hexagonal VSi2: calculated and measured properties

### C11
| source | value | notes |
|---|---|---|
| expt. | 357.8 GPa | experimental value quoted from Chu et al. 1996 |
| LDA | 407.6 GPa | calculated |
| PBE | 366.3 GPa | calculated |
| r2SCAN | 400.1 GPa | calculated |
| MACE-MPA-0 (machine-learned potential) | 424.9 GPa | calculated |
| PBEsol | 395.2 GPa | calculated |
| PET-OMAD-S (machine-learned potential) | 359.1 GPa | calculated |

### Transverse speed of sound
| source | value | notes |
|---|---|---|
| expt. | 5.535 km/s | ultrasonic |
| expt. | 5.54 km/s | by ultrasonic measurement |
| PET-OMAD-S (machine-learned potential) | 5.379 km/s | calculated |
| LDA | 5.816 km/s | calculated |
| r2SCAN | 5.85 km/s | calculated |
| MACE-MPA-0 (machine-learned potential) | 5.629 km/s | calculated |
| PBEsol | 5.753 km/s | calculated |
| PBE | 5.654 km/s | calculated |

### Volume
| source | value | notes |
|---|---|---|
| expt. | 12.82 Å³/atom | diffraction |
| SevenNet-l3i5 (machine-learned potential) | 12.78 Å³/atom | calculated |
| r2SCAN | 12.49 Å³/atom | calculated |
| MS0 | 12.56 Å³/atom | calculated |
| HSE06 | 12.37 Å³/atom | calculated |
| PBE | 12.77 Å³/atom | calculated |
| PET-OMAD-S (machine-learned potential) | 12.45 Å³/atom | calculated |
| HISS | 12.13 Å³/atom | calculated |
| CHGNet 0.3.0 (machine-learned potential) | 12.72 Å³/atom | calculated |
| PET-OMat-S (machine-learned potential) | 12.81 Å³/atom | calculated |
| LDA | 12.25 Å³/atom | calculated |
| MACE-MPA-0 (machine-learned potential) | 12.62 Å³/atom | calculated |
| TPSS | 12.46 Å³/atom | calculated |
| mBEEF | 12.38 Å³/atom | calculated |
| PBEsol | 12.44 Å³/atom | calculated |

### Band gap
| source | value | notes |
|---|---|---|
| expt. | 0 eV | a metal, no gap |
| LDA | 0.00 eV | calculated |
| WC | 0.00 eV | calculated |
| r²SCAN-L | 0.00 eV | calculated |
| HSE12s | 0.00 eV | calculated |
| revTPSS | 0.00 eV | calculated |
| PBEsol | 0.00 eV | calculated |
| vdW-DF-cx | 0.00 eV | calculated |
| r²SCAN+SOC | 0.00 eV | calculated |
| rVV10 | 0.00 eV | calculated |
| PBE | 0.00 eV | calculated |
| optB86b-vdW | 0.00 eV | calculated |
| RPBE | 0.00 eV | calculated |
| HSE06 | 0.00 eV | calculated |
| r2SCAN | 0.00 eV | calculated |

### Density
| source | value | notes |
|---|---|---|
| expt. | 4.63 g/cm³ | C40 |
| expt. | 4.71 g/cm³ | C40, calculated from X-ray cell |
| LDA | 4.835 g/cm³ | calculated |
| r2SCAN | 4.746 g/cm³ | calculated |
| PBE | 4.64 g/cm³ | calculated |
| PBEsol | 4.76 g/cm³ | calculated |

### Heat capacity at 300 K
| source | value | notes |
|---|---|---|
| expt. | 15.379 cal/(mol K) | heat capacity, 298 K |
| PBEsol | 63.9 J/(K mol VSi2) | calculated |
| PET-OMAD-S (machine-learned potential) | 63.42 J/(K mol VSi2) | calculated |